First-principles data

1. ScAgZnAl (F-43m): r2SCAN energy of formation -0.3 eV/atom
2. triclinic In₅SnSb₃Te (P1): r2SCAN free path beyond which half of the heat is carried at 300 K by the Boltzmann equation in r2SCAN 155.8 nm, share of the heat-carrying phonons' scattering that is by four-phonon collisions at 300 K by the Boltzmann equation in r2SCAN 16.4 %
3. hexagonal SrRuO₃ (P6₃mc): r2SCAN electron density of states mass 2.6 m_e, effective density of conduction states at 300 K 1e+20 per cm³, distance to the next conduction band of its spin 0.03 eV, hole mass 2.2 m_e, hole density of states mass 4.8 m_e, effective density of valence states at 300 K 2.6e+20 per cm³
4. monoclinic ScInF₄ (C2/c): r2SCAN bulk modulus 26 GPa
5. orthorhombic Ti₂N (Pmmn), on the lattice of Mo2N: HSEsol density of states within about 0.2 eV of the Fermi level 0.628 states/eV per atom
6. tetragonal FeAlSi (I4mm), neutral silicon-site vacancy (VSi), 27-atom cell: PBEsol+DMFT largest lasting moment of a d shell in the paramagnet 0.642 μB, largest instantaneous moment of a d shell 1.700 μB
7. HfSnS4 (P3m1): rVV10 (remark: without LO-TO splitting) top optical phonon 334 cm-1
8. hexagonal CdSe: HSEsol computed band gap 1.5 eV; vs lab value: band gap = 1.74 eV (α, 298 K)
9. tetragonal La₂Pt₃ZnAl₄ (P4̄m2): r2SCAN elastic constant (C11) 150 GPa, elastic constant (C12) 87.3 GPa, elastic constant (C13) 100 GPa, elastic constant (C33) 151 GPa, elastic constant (C44) 35.3 GPa, elastic constant (C66) 11.6 GPa
10. orthorhombic SrZnO₂ (Cmcm): LDA volume 13 Å³/atom; vs lab value: SrZnO2 (Pnma): volume = 13.90 Å³/atom (diffraction)
11. Mg5PdZn2 (I4/mcm): r2SCAN absorption of a small sphere in water (400 to 700 nm) 10 μm²/μm³, absorption of a small sphere in water (700 to 1350 nm) 1.7 μm²/μm³
12. monoclinic C₅H₅CoN₇O₂ (P2₁/c): r2SCAN+rVV10 mean electron mass 8.20 m_e
13. fergusonite YNbO₄: r2SCAN density 5.53 g/cm³, energy above competing phases -113 meV/atom, cohesive energy 7.12 eV/atom; vs lab value: density = 5.57 g/cm³ (β-fergusonite, calculated from cell)
14. trigonal Cd₃Te₂S (P3m1): r2SCAN+rVV10 nearest neighbours (Cd–S) 2.53 Å, nearest neighbours (Cd–Te) 2.78 Å
15. orthorhombic BaCaGa₄O₈ (Imm2): r2SCAN elastic constant (C44) 43.3 GPa, elastic constant (C55) 41.3 GPa, elastic constant (C66) 37.3 GPa
16. orthorhombic Sb₃AsS₆ (Pmc2₁), conduction-band electrons: HSE06 + spin-orbit coupling Seebeck coefficient at 600 K (doping 1e+18 per cm³) -532 μV/K, Seebeck coefficient at 600 K (doping 1e+19 per cm³) -336 μV/K, Seebeck coefficient at 600 K (doping 1e+20 per cm³) -156 μV/K, Seebeck coefficient at 600 K (doping 1e+21 per cm³) -39 μV/K
17. tetragonal Be₅Te₃Se₂ (I4̄m2): r2SCAN mean Bader charge (Be) 1.59 e, mean Bader charge (Te) -1.55 e, mean Bader charge (Se) -1.63 e
18. monoclinic LiHo₂Pt₃ (C2/m): r2SCAN (remark: 4f moments left out) net moment 0.0 μB/atom
19. monoclinic KPaCl₆ (C2/m): r2SCAN+rVV10 band centre from the valence band top (filled shells, Cl 3p) -1.33 eV
20. orthorhombic Pb₄O₂F₂IBr (Cmm2): r2SCAN+rVV10 energy of formation -1.7 eV/atom
21. monoclinic NiNbO₄ (C2/m): r2SCAN+rVV10 energy of formation -2.1 eV/atom
22. monoclinic La₆CP₂Se₃ (C2/m): r2SCAN+rVV10 field gradient Vzz (C) -0.27 ×10²¹ V/m², field gradient's asymmetry (C) 0.93, field gradient Vzz (P) 0.48 ×10²¹ V/m², field gradient's asymmetry (P) 0.11
23. tetragonal HfFe₄Ge₆ (I4̄2m): r2SCAN log moment slope with log volume 9.15, hydrostatic bulk modulus 123 GPa
24. cubic SnTe: PBEsol volume 31 Å³/atom; vs lab value: volume = 31.11 Å³/atom (diffraction)